With the study of a defect (r2SCAN, along one configuration coordinate), we obtain for a Zn substitutional on Al (Zn_Al) in tetragonal Al4C2SeS in I-4 a FWHM of the defect emission band at 300 K of 0.35 eV and a Huang-Rhys factor of the defect of 6.4.

With r²SCAN, we obtain for orthorhombic CsClO2 in Cmcm a stiffness coefficient c11 of 31.0 GPa, a stiffness coefficient c12 of 13.3 GPa, a stiffness coefficient c13 of 20.1 GPa, a stiffness coefficient c22 of 19.5 GPa, a stiffness coefficient c23 of 8.4 GPa and a stiffness coefficient c33 of 32.4 GPa.

Calculations on orthorhombic Ca3BCNBr2 in Pnma with r²SCAN yield a B 2p electron count per atom (filled states) of 2.1, a DOS-weighted average of E − E_VBM over occupied B 2p states of -4.08 eV, a C 2p electron count per atom (filled states) of 4.0, a DOS-weighted average of E − E_VBM over occupied C 2p states of -1.26 eV, a N 2p electron count per atom (filled states) of 4.5 and a DOS-weighted average of E − E_VBM over occupied N 2p states of -2.67 eV.

Calculations on orthorhombic As2S3 (arsenic(III) sulfide) in Pnma with r2SCAN+rVV10 yield an E_hull of 46 meV/atom, an E_coh of 3.20 eV/atom and a ρ of 3.71 g/cm³. In experiments on As2S3 (phase not stated), the cohesive energy is 3.32 eV per atom (heats of formation) and the density is 3.43 g/cm³ (printed as specific gravity).

Calculations on orthorhombic Ni4Al in Imma with r²SCAN yield a volume per atom of 11.0 Å³ per atom.

With r²SCAN, we obtain for tetragonal Hf2ZrTaN in P4/mmm a Bader volume averaged over Hf sites of 16.3 Å3, a Bader volume averaged over Zr sites of 15.5 Å3, a Bader volume averaged over Ta sites of 29.0 Å3 and a Bader volume averaged over N sites of 11.6 Å3.

Calculations on monoclinic CaCuMgF6 in C2/c with r2SCAN+U yield a magnetic moment per atom of 0.11 μB/atom.

With r2SCAN with spin–orbit coupling, we obtain for electrons in Hf2O(PO4)2 in Cmce a largest ratio of power factor to scattering time at 300 K of 18 ×10¹⁰ W/(m K² s), a largest ratio of power factor to scattering time at 600 K of 26 ×10¹⁰ W/(m K² s) and a largest ratio of power factor to scattering time at 900 K of 24 ×10¹⁰ W/(m K² s).

With r²SCAN, we obtain for orthorhombic BaTe2O6 in Cmcm a modulus of rigidity of 38.2 GPa, a Young modulus of 100 GPa, a ν of 0.31, a ρ of 6.12 g/cm³, a hydrostatic bulk modulus of 77.8 GPa and a universal elastic anisotropy (AU) of 3.2. In the lab, it shows a bulk modulus of 88 GPa (synchrotron X-ray diffraction in a diamond-anvil cell).

Calculations on orthorhombic C4H6MnO6 in P212121 with r2SCAN+U+rVV10 yield a m*h,b of 8.0 m_e and a hole eff. mass (a direction) of 46 m_e.

Calculations on tetragonal SrMg2ZnGe in I4mm with r²SCAN yield a density of states at the Fermi level of 0.30 per eV per atom.

Calculations on tetragonal Ba2IrPd3Sb4 in P-4m2 with r²SCAN yield a real part of the dielectric constant at a wavelength of 633 nm of -2.2 and an imaginary permittivity ε″ at 633 nm of 9.4.

Calculations on orthorhombic Sc2Rh3Al in Cmmm with r²SCAN yield a Rh–Al nearest-neighbor distance of 2.65 Å and a Sc–Rh nearest-neighbor distance of 2.67 Å.

With HSE06, we obtain for orthorhombic CaMg14CrO16 in Pmmm a computed band gap of 2.10 eV.

Calculations on tetragonal CuAgZnGeS4 in I-4 (shear strain of +3.38% between the [110] and [001] directions) with r²SCAN yield a lowest zone-center optical phonon frequency (negative if imaginary) of 57.53 cm⁻¹.

Calculations on orthorhombic NbCo in Cmcm with r²SCAN yield a reflection dip wavelength λ_dip of 510 nm and a reflectivity at the dip of 56 %.

Calculations on RbBO2 in R-3c with r²SCAN yield an electron Fröhlich coupling constant of 3.90, an electron polaron binding energy of 150 meV, an electron-polaron mass m_pol of 1.4 m_e and an average LO phonon energy of 36 meV.

Calculations on monoclinic Ag3ZrCl2F6 in C2/m with HSE06 yield a magnitude of the largest Ag magnetic moment within atomic spheres of 0.37 μB and a magnitude of the largest Cl magnetic moment within atomic spheres of 0.13 μB.

With r²SCAN, we obtain for amorphous Si39Mg36Al20Y5 oxide (remark: a learned potential made the glass) a formation energy of -3.011 eV/atom.

Calculations on alpha-lithium nitride (+2.4% isotropic strain within the (0001) plane) with PBE0 yield a computed minimum direct band gap of 2.820 eV.

Calculations on trigonal ScIn2N3 in P3m1 (+1% isotropic strain within the (0001) plane) with r²SCAN yield a volume per atom of 15.5 Å³ per atom.

Calculations on a Zr antisite on the Zn site (Zr_Zn) in rhombohedral Bi2ZnZrO6 in R3 (Δμ at the growth limit of lowest defect ΔHf) with r2SCAN with HSE06 band edges (remark: further charges may be stable) yield an energy of defect formation with the Fermi level at the gap centre of -0.48 eV.

Calculations on orthorhombic Sr2CaPd in Cmcm with r²SCAN yield a Ca quadrupolar coupling magnitude of 2.10 MHz, a highest ν_NQR(Ca) of 0.449 MHz, an EFG tensor eigenvalue Vzz for Pd of -4.29 ×10²¹ V/m², a η of the EFG at Pd of 0.73, a Pd quadrupolar coupling magnitude of 68.5 MHz and a highest ν_NQR(Pd) of 19.0 MHz.

With PBEsol, we obtain for orthorhombic Co2Ag3Ir3 in Amm2 a ΔEf of 0.35 eV/atom.